Simulation summary

[r²SCAN] triclinic Mg4TiN4 [#2], at 300 K: intragrain lattice thermal conductivity along a for a grain size of 100 nm = 8.1 W/mK, b-axis lattice thermal conductivity of a single 100 nm grain = 8.5 W/mK, c-axis lattice thermal conductivity of a single 100 nm grain = 7.7 W/mK
[r²SCAN] tetragonal Tc2Al(110) slab [#139]: WF = 4.68 eV
[r²SCAN with HSE06 band edges] triclinic Ag2VO2(AsO4) [#2], antisite As on the vanadium sublattice (As(V)) (remark: further charges may be stable): number of unpaired electrons per defect of charge +1 = 1, number of unpaired electrons per defect of charge 0 = 0.00
[GGA-PBEsol] tetragonal Cd4HgSeTe4 [#82], -2.4% uniaxial strain along [110]: lowest optical phonon frequency at Γ (imaginary shown as negative) = 31.96 1/cm
[HSE] monoclinic MgY2F8(110) slab [#12], 11.0 Å film: valence band maximum below the vacuum level = 9.48 eV
[r²SCAN+rVV10] trigonal RbZnScBr6 [#149]: basal-plane hole effective mass = 2.5 mₑ
[r²SCAN] GaPO3S [P1], at 600 K: median group velocity of heat-carrying phonons = 3.0 km/s
[HSE] tetragonal Ti2PtSi2 [#127]: electronic density of states near the Fermi level (within about 0.4 eV) = 0.402 states/eV per atom, Hill-averaged shear modulus G_H = 105.0 GPa, Young's modulus E in the Hill approximation = 265.6 GPa, elastic stiffness coefficient c11 = 351.3 GPa, elastic stiffness coefficient c12 = 127.2 GPa, elastic stiffness coefficient c13 = 136.5 GPa
[r²SCAN] Zn3BeTe4 [P-43m], (110) surface: surface energy = 0.33 J m⁻²
[r²SCAN] tetragonal SrAu2Al2 [#139]: interband imaginary permittivity ε″ at 0.5 eV = 66, interband imaginary permittivity ε″ at 0.75 eV = 39, interband imaginary permittivity ε″ at 1 eV = 36, interband imaginary permittivity ε″ at 1.25 eV = 32, interband imaginary permittivity ε″ at 1.5 eV = 20, interband imaginary permittivity ε″ at 2 eV = 9.8
[BEEF-vdW] triclinic C12H36Cl12O6S6Tc3 [#2], at 3 GPa (remark: doubtful): electron effective mass = 4.87 mₑ
[HSE06 + SOC] monoclinic Cu2ZrSe3 [#12], negative charge carriers (e⁻): thermopower S with 1e+18 carriers/cm³ at 300 K = -494 uV/K, thermopower S with 1e+19 carriers/cm³ at 300 K = -298 uV/K, thermopower S with 1e+20 carriers/cm³ at 300 K = -126 uV/K, thermopower S with 1e+21 carriers/cm³ at 300 K = -16 uV/K
[PET-OMat-S (machine-learned potential)] cubic Ba2FeTaO6 [#225] (remark: not the ground state): lowest optical phonon frequency at Γ (imaginary shown as negative) = 119.3 1/cm
[SevenNet-l3i5 (machine-learned potential)] trigonal CaPd2AgZn2 [#164]: lowest optical phonon frequency at Γ (imaginary shown as negative) = 66.71 1/cm
[r²SCAN] orthorhombic Sr3AgAu2 [#65]: ω_p = 5.46 eV, v_F,rms = 6.69 ×10⁵ m/s, figure of merit ρ_0λ = 11.7 ×10⁻¹⁶ Ω m², smallest principal plasma frequency = 5.32 eV, plasma frequency along the direction where it is highest = 5.70 eV, resistivity–mean free path product along the best axis = 11.1 ×10⁻¹⁶ Ω m²
[GGA-PBEsol] tetragonal BaLaFeTaO6 [#82], -0.8% uniaxial strain along [100]: lattice parameter c = 8.168 Å, density = 7.854 g/cm3, average nearest-neighbour interatomic distance = 2.118 Å, shortest bond length from O to its first coordination sphere = 1.991 Å, first-shell O bond distance (max.) = 2.090 Å, mean transverse strain ε_trans = 0.247 %
[r²SCAN] FrLiWO4 [I-4], Cd substituting for Li, 1 in 4: lattice parameter a = 6.052 Å, lattice parameter c = 8.534 Å, mean dopant–neighbour distance over the 4 closest atoms = 2.337 Å, ΔV_atom/V_atom = 4.299 %
[r²SCAN] orthorhombic SrZn4 [#63]: B_0 = 56 GPa
[MGGAC] rhombohedral RbFeF6 [#166], on the lattice of RbRuF6: magnetic moment per atom = 0.38 μB per atom
[r²SCAN with HSE06 band edges] rutile TiO2 [P42/mnm], interstitial H (remark: further charges may be stable): trap level E_t − E_v (+/0) = 3.22 eV, donor ionization energy (+/0) = 0.16 eV
[DFT-LDA] beta-ZrNBr: volume per atom = 17.9 Å³ per atom; vs lab value: ZrNBr (Pmmn): volume = 21.37 Å³/atom (diffraction)
[r²SCAN+rVV10] C6H8CdCl2N2 [P21/m], neutral N vacancy, N-rich: formation energy = 2.05 eV
[r²SCAN] orthorhombic Sc3Sb2Se(010) slab [#71]: molecular H2 adsorption energy (DFT, r2SCAN) = -0.18 eV
[r²SCAN] hexagonal LiZnSb: refractive index for light polarized perpendicular to the c axis = 3.746, index of refraction for c-polarized light = 3.902
[r²SCAN+rVV10] K18SbP5 [P-6m2]: magnetic moment per atom = 0.00 μB per atom
[r²SCAN+U] monoclinic ScV(PO4)2 [#12]: root-mean-square displacement of Sc along one axis at 0 K = 0.043 Å, root-mean-square displacement of V along one axis at 0 K = 0.038 Å, root-mean-square displacement of P along one axis at 0 K = 0.039 Å, root-mean-square displacement of O along one axis at 0 K = 0.055 Å
[r²SCAN] hexagonal YNi3ZnB [#191]: interband imaginary permittivity ε″ at 3 eV = 11, interband imaginary permittivity ε″ at 5 eV = 6.4
[HSE] orthorhombic LiBaLaS3 [#62]: theoretical smallest direct band-gap energy E_g,dir = 2.73 eV, theoretical band gap with SOC = 2.70 eV
[r²SCAN+rVV10] LaMnSb2 [P4/nmm] (remark: metallic, and in good metals electrons carry most of the heat): Pugh's ductility index (B/G) = 1.59, longitudinal sound velocity v_L = 4.20 km/s, transverse sound velocity = 2.46 km/s, Debye sound velocity v_D = 2.72 km/s, T_Debye = 272 K, minimum lattice thermal conductivity = 0.57 W/mK
[r²SCAN] rhombohedral Ba2Re6S11(01-12) slab [#167], half a plane of S termination above BaS: displacement of surface sulfur atoms away from the middle of the slab = 0.01 Å
[HSE] AgCu2Al [P-6m2]: electronic density of states near the Fermi level (within about 0.2 eV) = 0.147 states/eV per atom
[HSE] rhombohedral TlCoB2O6 [#148], neutral antisite Co on the B sublattice (CoB), 30-atom cell: theoretical widest band gap in the vicinity of the Fermi level = 3.004 eV, theoretical HOMO-LUMO energy gap ΔE_HL = 3.004 eV